{"compound": "Kr", "space_group": "Fm3̄m", "system": "P = 6 GPa", "method": "DFT-LDA", "orientationally averaged effective hole mass (harmonic average) [m_0]": 0.866}
{"compound": "Y₆SbAs₂Se₃", "space_group": "C2/m", "method": "r2SCAN+rVV10", "volume-normalized absorption cross section of a small nanosphere in water (400–700 nm) [μm²/μm³]": 10, "volume-normalized absorption cross section of a small nanosphere in water (700–1350 nm) [μm²/μm³]": 24}
{"compound": "SrCaNi(PO₄)₂", "space_group": "P1̄", "method": "r2SCAN+U", "V_zz(Sr) [×10²¹ V/m²]": 6.08, "η of the EFG at Sr": 0.88, "modulus of the strontium nuclear quadrupole coupling e²Qq/h [MHz]": 44.8, "highest Sr NQR frequency [MHz]": 6.98, "V_zz(Ca) [×10²¹ V/m²]": -2.52, "η of the EFG at Ca": 0.34}
{"compound": "Ba₈AuBi₅", "space_group": "I4̄", "method": "r2SCAN+rVV10", "enthalpy of formation [eV per atom]": -1.14}
{"compound": "PbMn₃(BO₃)₄", "space_group": "R32", "method": "r2SCAN+U", "⟨q_Bader⟩(Pb) [e]": 1.53, "⟨q_Bader⟩(Mn) [e]": 1.96, "⟨q_Bader⟩(B) [e]": 2.42, "⟨q_Bader⟩(O) [e]": -1.42}
{"compound": "Zn₂SiO₄-IV", "system": "Au(Si)", "method": "r2SCAN, against HSE06's band edges", "donor transition level below the conduction band minimum [eV]": 2.58, "acceptor ionisation energy (E_A − E_V) [eV]": 2.45, "depth ΔE of the deepest defect level from the closer of E_c and E_v [eV]": 2.20}
{"compound": "Sr2SnO4", "space_group": "Pbam", "method": "r²SCAN", "mean atomic volume [Å³ per atom]": 14.8}
{"compound": "In₂TeO₆", "space_group": "P321", "method": "DD-r2SCANH with spin-orbit coupling", "calculated band gap E_g [eV]": 4.23}
{"compound": "Mg3ZnSe4", "space_group": "Amm2", "method": "HLE17", "calculated band gap E_g [eV]": 3.08}
{"compound": "FeNi₅Zn₄", "space_group": "P4/mmm", "method": "r²SCAN", "density [g/cm^3]": 8.78}
{"compound": "Ag₂CoPdF₆", "space_group": "P1̄", "method": "r2SCAN+U", "calculated E_g^dir [eV]": 1.50}
{"compound": "HfGe", "space_group": "Cmcm", "method": "r²SCAN", "electrical resistivity at 300 K [uOhm cm]": 26.6, "observed": "HfGe (Pnma): resistivity = 160 μΩ cm (polycrystal, 293 K, four-probe)"}
{"compound": "Bi₂CoO₅", "space_group": "P1", "method": "r2SCAN+U+rVV10", "mean atomic volume [Å³ per atom]": 12.9}
{"compound": "ZrI₂", "space_group": "P1̄", "method": "r2SCAN+rVV10", "CB effective mass m_n* within the layers [m_0]": 5.6, "electron effective mass for density of states calculations [m_0]": 5.6, "conduction-band effective DOS at room temperature [cm⁻³]": 3.3e+20, "splitting between the lowest CB and the next like-spin CB [eV]": 0.02, "hole eff. mass [m_0]": 8.0, "hole mass m_h along the layers [m_0]": 5.9}
{"compound": "Ta4Nb4V", "space_group": "I4/mmm", "method": "r²SCAN", "enthalpy of formation [eV per atom]": 0.00}
{"compound": "Mg₃HfZr₂Ir₃In₃", "space_group": "Imm2", "method": "DFT-LDA", "remark": "doubtful: it includes the strain energy of another functional's geometry", "mixing energy relative to MgZrIrIn and MgHfIrIn in the F4̄3m structure [meV atom⁻¹]": -0.511}
{"compound": "Hf2ZrS4Se2", "space_group": "Cm", "system": "sheet, 2 layers", "method": "HSE06+D3", "remark": "doubtful", "average electron effective mass [m_0]": 0.42}
{"compound": "NaLa₂(CO₃)₃F", "space_group": "P6̄m2", "system": "T = 300 K", "method": "r²SCAN", "cutoff frequency for 90% of the phonon heat transport [1/cm]": 181}
{"compound": "Bi₂MgO₅", "space_group": "Pbca", "system": "F(O), Wyckoff 8c, x = 0.32, y = 0.17, z = 0.27", "method": "HSE", "transition level ε(+/0) measured from the VBM [eV]": 1.65, "transition level ε(+/0) measured down from the CBM [eV]": 0.02}
{"compound": "Cs3NaMo2O8", "space_group": "P-3m1", "method": "r²SCAN", "mean Cs Bader volume [Å³]": 34.4, "mean Na Bader volume [Å³]": 9.3, "mean Mo Bader volume [Å³]": 11.1, "mean O Bader volume [Å³]": 19.0}
{"compound": "MgP₂", "space_group": "Cmce", "method": "r²SCAN", "remark": "without LO-TO splitting", "highest-frequency Γ mode without LO–TO splitting [1/cm]": 463}
{"compound": "RbMnSeCl₆", "space_group": "P1", "method": "r2SCAN+U+rVV10", "site-projected magnetic moment of Mn [μB]": 3.73}
{"compound": "Au2ZnSiSeTe3", "space_group": "P1", "method": "PET-MAD-S 1.6 (machine-learned potential)", "remark": "without LO-TO splitting", "highest-frequency Γ mode without LO–TO splitting [1/cm]": 375}
{"compound": "AgV₆O₁₅", "space_group": "P1̄", "method": "r2SCAN+U", "Ag 4d projected DOS at the Fermi level (states/eV per Ag atom)": 0.005, "V 3d projected DOS at the Fermi level (states/eV per V atom)": 0.28, "O 2p projected DOS at the Fermi level (states/eV per O atom)": 0.018}
{"compound": "C₄₉-TiSi₂–InP(110) interface", "method": "r²SCAN", "interface energy [J/m²]": 0.47}
{"compound": "W₁₀Si₃B₃", "space_group": "Fmm2", "method": "r²SCAN", "reflectance at 450 nm [%]": 51, "reflectance at 550 nm [%]": 62, "reflectance at 633 nm [%]": 70, "reflectance at 650 nm [%]": 70}
{"compound": "LaYO₂", "space_group": "R3̄m", "system": "conduction-band electrons", "method": "HSE06 + SOC", "peak τ-scaled power factor σS²/τ at room temperature [×10¹⁰ W/(m K² s)]": 14, "peak τ-scaled power factor σS²/τ at 600 K [×10¹⁰ W/(m K² s)]": 32, "peak τ-scaled power factor σS²/τ at 900 K [×10¹⁰ W/(m K² s)]": 35}
{"compound": "ScSbTe₃", "space_group": "Pnma", "system": "T = 600 K", "method": "r2SCAN+rVV10", "phonon frequency at 50% of cumulative κ_lat (grain size 100 nm) [1/cm]": 38, "phonon frequency at 90% of cumulative κ_lat (grain size 100 nm) [1/cm]": 89}
{"compound": "LaNbGa", "space_group": "P4/nmm", "method": "r²SCAN", "incompressibility [GPa]": 48}
{"compound": "PbZn₃SSe₃", "space_group": "Pmm2", "method": "r²SCAN", "enthalpy of formation [eV per atom]": -0.70}
{"compound": "zinc-blende GaAs", "space_group": "F-43m", "system": "Ga on As's site next to O on As's site", "method": "HSE", "E_bind for Fermi energy at the valence band edge (positive means attraction) [eV]": 0.28, "E_bind for Fermi energy at mid-gap (positive means attraction) [eV]": 0.81, "E_bind for neutral pair from neutral constituents (positive means attraction) [eV]": 1.23}
{"compound": "MgCd₂WO₆", "space_group": "R3", "system": "P = 2.5 GPa", "method": "GGA-PBEsol", "mean atomic volume [Å³ per atom]": 11.4}